Calculated properties

Q: What does GGA-PBE give for hcp Cd (-0.75% biaxial strain parallel to (10-10)) (remark: doubtful)?
A: The N(E) within ~0.2 eV of E<sub>F</sub> is 0.267 states/eV per atom and the strain-induced change in total energy is 0.632 meV per atom.

Q: What does the Bethe-Salpeter equation (on r2SCAN's bands) give for NaPdPCl6 [P-1]?
A: The singlet–triplet energy gap ΔE<sub>ST</sub> is 503.2 meV, the Bethe-Salpeter binding energy E<sub>b</sub> of the first singlet exciton is 1.997 eV and the energy of the first non-dark singlet exciton relative to the lowest singlet is 375 meV.

Q: What does CHGNet 0.3.0 (machine-learned potential) give for hexagonal WC [P-6m2] (+1.5% biaxial strain in the (10-10) plane) (remark: without LO-TO splitting)?
A: The ω<sub>max</sub>(Γ) is 401 cm⁻¹.

Q: What does harmonic phonons (r2SCAN+U, with PBEsol+U's Born charges) give for rutile FeF2 [P42/mnm]?
A: The lowest ω<sub>opt</sub>(Γ) (r2SCAN+U, < 0 if imaginary) is 65 cm⁻¹, the ω<sub>max</sub>(Γ) (r2SCAN+U, no LO-TO splitting) is 503 cm⁻¹, the lowest phonon frequency at cell-doubling wave vectors (r2SCAN+U, negative if imaginary) is 70 cm⁻¹, the r2SCAN+U most negative phonon frequency (0 if no imaginary modes) is 0 cm⁻¹, the maximum phonon frequency (r2SCAN+U) is 533 cm⁻¹ and the centroid of the r2SCAN+U phonon DOS is 258 cm⁻¹.
Experiment gives it a highest zone-centre phonon of 496 cm⁻¹ (polarized Raman scattering at room temperature).

Q: What does r2SCAN+rVV10 give for trigonal La<sub>2</sub>PBr<sub>2</sub> [P-3m1, trigonal]?
A: The ΔH<sub>f</sub> is -2.07 eV/atom.

Q: What does r2SCAN+rVV10 give for orthorhombic TlGaS<sub>3</sub> [Cmc2<sub>1</sub>, orthorhombic]?
A: The ΔH<sub>f</sub> is -0.47 eV/atom.

Q: What does GGA-PBE give for the orthorhombic ordered Hf<sub>0.5</sub>Zr<sub>0.5</sub>Si<sub>2</sub> (010) surface [Amm2, orthorhombic] (film 7.4 angstroms in thickness)?
A: The electron work function is 4.54 eV.

Q: What does r2SCAN, averaged at 300 K give for orthorhombic CuAuI<sub>2</sub> [Pccm, orthorhombic]?
A: The average hole effective mass is 1.22 mₑ.

Q: What does HSE give for trigonal GdCmO<sub>3</sub> [P-3m1, trigonal]?
A: The computed direct band gap is 4.71 eV.

Q: What does r2SCAN, of the electrons alone give for orthorhombic LuSeF [Pmmn, orthorhombic]?
A: The optical anisotropy Δn is 0.664 and the index of refraction (n) is 2.073.

Task: estimate the r2SCAN+rVV10 result for w-BN [P6<sub>3</sub>mc, hexagonal].
Answer: crystallographic density D<sub>x</sub> 3.50 g/cm3, energy relative to competing phases 42 meV per atom and cohesive energy per atom 6.92 eV/atom
Experimentally, it has a density of 3.49 g/cm³ (w-BN, wurtzite-like). Experimentally, BN (zincblende, F-43m) has a cohesive energy of 6.7 eV per atom.

Q: What does PET-OMat, anharmonic (SCPH), static frequency at 300 K (on a structure that the potential relaxed and DFT didn't) give for HgNiF6 [R-3m] (temperature: 300)?
A: The static frequency of the lowest Γ-point optical phonon at 300 K from SCPH with a machine-learned potential is -32 cm⁻¹.

Task: estimate the r2SCAN, for the best-conducting or the mean polarisation result for orthorhombic ordered Sr<sub>0.5</sub>Ca<sub>0.5</sub>NbO<sub>3</sub> [Pmn2<sub>1</sub>, orthorhombic].
Answer: lowest plasmon energy (best-conducting or mean polarization) 2.14 eV

Q: What does r²SCAN give for tetragonal LiSr<sub>2</sub>PdH<sub>6</sub> [P4/mmm, tetragonal]?
A: The ρ(300 K) for 8 nm × 8 nm wire from r2SCAN is 57.8 μΩ cm.

Task: estimate the r²SCAN result for orthorhombic LuYCl<sub>6</sub> [Amm2, orthorhombic].
Answer: crystallographic density D<sub>x</sub> 4.03 g/cm3, energy relative to competing phases 33 meV per atom and cohesive energy per atom 4.59 eV/atom

Task: estimate the MACE-MPA-0 (machine-learned potential) result for tetragonal HfTiNbN<sub>3</sub> [I4mm, tetragonal] (remark: without LO-TO splitting).
Answer: ω<sub>max</sub>(Γ) 564 cm⁻¹